DFT results

Ba2ZnF6 in Cmce, electrons by HSE06 + SOC => highest power factor normalised by the relaxation time at room temperature 3.2 ×10¹⁰ W/(m K² s), highest power factor normalised by the relaxation time at 600 K 8.6 ×10¹⁰ W/(m K² s), highest power factor normalised by the relaxation time at 900 K 15 ×10¹⁰ W/(m K² s)
AlFe₂Nb in P4/mmm by DFT (r2SCAN) => density of states within about 0.2 eV of the Fermi energy 0.464 states/eV per atom, average electron speed at the Fermi level 1.919 10⁵ m/s
C₂N₂S₂Sn in P1̄ by r2SCAN+rVV10 => lattice constant b 5.678 Å, unit cell dimension c 10.24 Å, density 2.859 g/cc, mean nearest-neighbour (NN) spacing 1.445 Å [lab value: b = 5.665 Å (single crystal, single-crystal X-ray diffraction, on the paper's own axes)]
Fe₃O₁₄SbSi₂Sr₃ in P321 by r2SCAN+U => modulus of rigidity 34.6 GPa, modulus of elasticity in tension 93.2 GPa, ν 0.35, density 4.45 g/cc, incompressibility K 101 GPa, A^U 0.79